We ran r2SCAN with spin–orbit coupling on valence-band holes in orthorhombic ordered Sr0.5Ca0.5HfO3 in Imm2, No. 44 and found that its thermoelectric power at 900 K and a carrier density of 1e+18 cm⁻³ is 865 μV K⁻¹, its thermoelectric power at 900 K and a carrier density of 1e+19 cm⁻³ is 666 μV K⁻¹, its thermoelectric power at 900 K and a carrier density of 1e+20 cm⁻³ is 469 μV K⁻¹ and its thermoelectric power at 900 K and a carrier density of 1e+21 cm⁻³ is 277 μV K⁻¹.
When valence-band holes in rhombohedral HgP2 in R3m, No. 160 is calculated with r2SCAN with spin–orbit coupling (remark: The undoped crystal's own electrons and holes change the coefficient by 10 μV/K or more up to 10¹⁸ per cm³ at 600 K and up to 10¹⁹ at 900 K, and the second set's often at heavier doping and lower temperature too. Those values, of which some even have their sign reversed, hang on the gap, and on giving electrons and holes the same relaxation time. r2SCAN usually makes a gap too narrow. HSE06 gives these bands a gap of 0.66 eV), the thermoelectric power at room temperature and a carrier density of 1e+18 cm⁻³ is 721 μV K⁻¹, the thermoelectric power at room temperature and a carrier density of 1e+19 cm⁻³ is 522 μV K⁻¹, the thermoelectric power at room temperature and a carrier density of 1e+20 cm⁻³ is 325 μV K⁻¹ and the thermoelectric power at room temperature and a carrier density of 1e+21 cm⁻³ is 135 μV K⁻¹.
We ran r2SCAN+U on monoclinic Ca3Co2Si4O14 in C2/c, No. 15 and found that its average volume of calcium atoms by Bader partitioning is 12.3 Å³, its average volume of cobalt atoms by Bader partitioning is 8.0 Å³, its average volume of silicon atoms by Bader partitioning is 2.8 Å³ and its average volume of oxygen atoms by Bader partitioning is 14.6 Å³.
As measured, Ca3Zn3Te2O12 (Ia-3d) has a volume of 12.60 Å³/atom (diffraction). When Ca3Zn3Te2O12 garnet is calculated with HSE06 hybrid DFT, the volume is 12.5 Å^3/atom.
We ran r2SCAN+rVV10 on triclinic KHg2InBr8 in P-1, No. 2 and found that its electron occupation of the 5p subshell per indium atom is 1.5, its electron occupation of the 4p subshell per bromine atom is 5.5 and its barycentre of the filled part of the Br 4p band referenced to the valence band edge E_v is -1.39 eV.
When Rb2TiCl2I4 in C2/m is calculated with DFT (PBEsol), the enthalpy of formation is -1.47 eV per atom.
When mobile electrons in orthorhombic SrBr2 in Pnma, No. 62 is calculated with HSE06 with spin–orbit coupling, the peak thermoelectric power factor per relaxation time at room temperature for a thermopower magnitude of 100 μV/K or more is 2.6 ×10¹⁰ W/(m K² s) and the peak thermoelectric power factor per relaxation time at 600 K for a thermopower magnitude of 100 μV/K or more is 7.7 ×10¹⁰ W/(m K² s).
We ran r2SCAN with HSE06 band edges on interstitial P in chalcopyrite ZnSnP2 in I-42d and found that its donor level (0/+1) above E_v is 0.66 eV, its donor level (0/+1) below E_c is 1.01 eV, its acceptor level (−1/0) above E_v is 1.19 eV and its acceptor level (−1/0) below E_c is 0.49 eV.
We ran r2SCAN+U+rVV10 on monoclinic Mn3TeO8 in C2/m, No. 12 and found that its m_e* (DOS) is 2.8 m0, its electron effective density of states (Nc) at room temperature is 1.2e+20 cm⁻³, its separation between the lowest conduction band and the next one of the same spin is 0.24 eV, its effective mass (holes) is 1.3 m0, its DOS effective mass m*_DOS (holes) is 1.9 m0 and its effective DOS N_v (T = 300 K) is 6.8e+19 cm⁻³.
When monoclinic Li3Zn3Ti6O16 (010) in P21, No. 4 is calculated with r2SCAN meta-GGA (remark: may be polar), the surface energy per unit area is 1.05 J/m2.
When monoclinic ZrCl3 in C2/m, No. 12 is calculated with r2SCAN+rVV10, the average volume of zirconium atoms by Bader partitioning is 13.5 Å³ and the average volume of chlorine atoms by Bader partitioning is 29.3 Å³.
When monoclinic TeSe2 in P21, No. 4 is calculated with HSE06 with spin–orbit coupling, the intrinsic Seebeck coefficient at 600 K with DOS scattering is 453 μV K⁻¹ and the intrinsic Seebeck coefficient at 900 K with DOS scattering is 348 μV K⁻¹.
When Ag4Au3Zn4 in Imm2 is calculated with r2SCAN meta-GGA, the Fermi-level density of states g(E_F) in the presence of SOC is 0.24 per eV per atom.
When monoclinic K2NaTlI4 in P2/m, No. 10 is calculated with r2SCAN meta-GGA, the reciprocal of the direction-averaged inverse hole effective mass is 1.336 m0.
We ran WC on hexagonal W2MoCrN4 (11-20) in P-6m2, No. 187 (5.6 Å thick film) and found that its N(E) within ~0.2 eV of E_F is 0.579 states/eV per atom.
In the lab, ZrN (Fm-3m) shows a formation enthalpy of -1.89 eV/atom (298 K). We ran HSE06 hybrid DFT on hexagonal ZrN in P-62m, No. 189 (remark: doubtful: it includes the strain energy of another functional's geometry) and found that its enthalpy of formation is -1.57 eV per atom.
We ran HSE06 with spin–orbit coupling on valence-band holes in orthorhombic Ba4AsPO in Cmcm, No. 63 and found that its thermoelectric power at 600 K and a carrier density of 1e+18 cm⁻³ is 565 μV K⁻¹, its thermoelectric power at 600 K and a carrier density of 1e+19 cm⁻³ is 371 μV K⁻¹, its thermoelectric power at 600 K and a carrier density of 1e+20 cm⁻³ is 207 μV K⁻¹ and its thermoelectric power at 600 K and a carrier density of 1e+21 cm⁻³ is 101 μV K⁻¹.
When monoclinic HfSTe in P21/m, No. 11 is calculated with RPA@r2SCAN, the enthalpy of formation is -1.36 eV per atom.
When cubic V6AuSn in Pm-3, No. 200 is calculated with r2SCAN meta-GGA (remark: With all its spins parallel, the crystal lies 49 meV per spin above this order in r2SCAN, which is far less than in the model. So its spins don't follow the model, and none of these values can be relied on), the average spin moment per V atom including induced moments is 1.66 μB.
When tetragonal BaPdAuGe2 in P4/nmm, No. 129 is calculated with r2SCAN meta-GGA, the plasma energy is 4.48 eV, the RMS Fermi velocity is 5.64 ×10⁵ m/s, the ρλ is 14.9 ×10⁻¹⁶ Ω m², the minimum plasma frequency is 2.48 eV, the largest principal plasma frequency is 5.20 eV and the ρ × λ (best axis) is 11.3 ×10⁻¹⁶ Ω m².
We ran r2SCAN meta-GGA on hexagonal TaVB4 in P6/mmm, No. 191 and found that its average volume of tantalum atoms by Bader partitioning is 11.1 Å³, its average volume of vanadium atoms by Bader partitioning is 8.2 Å³ and its average volume of boron atoms by Bader partitioning is 7.9 Å³.
When triclinic FeP2O7 in P-1, No. 2 is calculated with r2SCAN+U, the average partial charge on iron by Bader partitioning is 2.08 e, the average partial charge on phosphorus by Bader partitioning is 3.89 e and the average partial charge on oxygen by Bader partitioning is -1.41 e.
When monoclinic K3ZrSe3 in C2/m, No. 12 is calculated with r2SCAN+rVV10 shifted to the HSE06 gap, the refractive index in the long-wavelength limit is 2.15, the ε_inf is 4.60, the 589 nm refractive index is 2.23, the zero-frequency electronic birefringence Δn(0) is 0.211, the birefringence at a wavelength of 589 nm is 0.310 and the direct optical absorption onset E_onset at 1 μm⁻¹ is 1.38 eV.
We ran r2SCAN meta-GGA on hexagonal Ba2Ag12In7 in P-6, No. 174 and found that its electron occupation of the 5p subshell per indium atom is 2.5 and its indium 5p band centre (filled states only, Fermi level at zero) is -2.80 eV.
When I-42d ZnSiAs2(110) on a F-43m ZnS(110) substrate is calculated with r2SCAN+rVV10 with dielectric-dependent hybrid r2SCAN band edges (remark: not checked against measurements), the hole barrier from ZnSiAs2 into ZnS is 1.84 eV and the electron barrier from ZnS into ZnSiAs2 is -0.35 eV.
Measurements on CuInSnS4 (alloy, Fd-3m) find a highest zone-centre phonon of 353 cm⁻¹ (Raman). When tetragonal CuInSnS4 in I-4, No. 82 is calculated with DFT (PBEsol) (remark: without LO-TO splitting), the highest Γ-point phonon frequency is 331 cm^-1.
When the Se vacancy in tetragonal ordered Mg0.2Hg0.8Se in I-4m2, No. 119 (2c site (0, 0.5, 0.25), most favorable growth conditions for this defect) is calculated with r2SCAN+rVV10 with HSE06 band edges, the E_form at the VBM (q = +2) is -0.18 eV, the E_form at the VBM (q = +1) is 0.23 eV and the E_form at the VBM (q = 0) is 0.65 eV.
When AgInGeS4 in I-4 is calculated with r2SCAN+rVV10, the hole effective mass m_h* in the (001) plane is 2.2 m0 and the hole effective mass along the c axis is 1.7 m0.
When monoclinic AgGaP2S6 in C2, No. 5 is calculated with r2SCAN+rVV10 and r2SCAN, the maximum longitudinal piezoelectric modulus e is 0.08 C/m², the max. longitudinal piezo coefficient d is 1.2 pC/N, the highest shear-mode piezoelectric charge coefficient is 4.5 pC/N, the magnitude of d_h is 0.4 pC/N, the effective g_33 along the optimum direction is 13.7 mV m/N and the max. coupling kt² is 0.0 %.
When rhombohedral K6AmO6 in R-3, No. 148 is calculated with r2SCAN meta-GGA, the hole effective mass m_h* in the (001) plane is 11 m0 and the hole effective mass along the c axis is 23 m0.
When orthorhombic SrZn2AlGe in Imm2, No. 44 is calculated with r2SCAN meta-GGA, the 44 component of the elastic stiffness tensor in Voigt notation is 56.0 GPa, the 55 component of the elastic stiffness tensor in Voigt notation is 61.5 GPa and the 66 component of the elastic stiffness tensor in Voigt notation is 43.3 GPa.
When monoclinic RbMgAlSb2 in C2/m, No. 12 is calculated with r2SCAN+rVV10, the energy separation between the two highest valence bands is 0.01 eV.